1. L21 AlFeCo2, Zn-for-Al substitution (Zn_Al), 1 out of 8: HSE maximum atom-resolved spin moment 3.198 Bohr magnetons
2. Co2B2O5 (space group P-1): r2SCAN+rVV10 maximum atom-resolved spin moment 2.657 Bohr magnetons
3. VMoSSe3 (space group P3m1): TASK maximum atom-resolved spin moment 1.331 Bohr magnetons
4. MnKFrF5 (space group Pmmm), [001], [100] shear strain component = +5.4%: HSE maximum atom-resolved spin moment 3.461 Bohr magnetons, E_strain 2.343 meV per atom, τ_shear 0.678 GPa
5. NiCa2N2 (space group I4/mmm): mBJ maximum atom-resolved spin moment 1.213 Bohr magnetons
6. InGeCrF6 (space group P3), ε = +1.5% along [11-20], all other strain components zero: rVV10 maximum atom-resolved spin moment 2.473 Bohr magnetons, E_strain 0.705 meV per atom, longitudinal stress in uniaxial tension (+) or compression (−) 0.911 GPa
7. NiMnS4 (space group C2/m), sheet, 2L: HSE maximum atom-resolved spin moment 3.304 Bohr magnetons
8. MnSr2Si2O7 melilite: r²SCAN maximum atom-resolved spin moment 4.204 Bohr magnetons
9. CrMgRbCsH6 (space group P3m1), ferromagnetic order: r²SCAN maximum atom-resolved spin moment 1.582 Bohr magnetons
10. MnGa2Se4 (space group I-4): r2SCAN+rVV10 maximum atom-resolved spin moment 4.415 Bohr magnetons; vs observed: ordered moment 4.8 μB (for Mn, neutron powder diffraction at 4.2 and 3 K)
11. InCuRbF6 (space group P312): HLE17 maximum atom-resolved spin moment 0.713 Bohr magnetons
12. FeTeO3F (space group P21/c), (001) surface plane, film thickness 18.5 Å: r²SCAN (remark: not the ground state) maximum atom-resolved spin moment 4.047 Bohr magnetons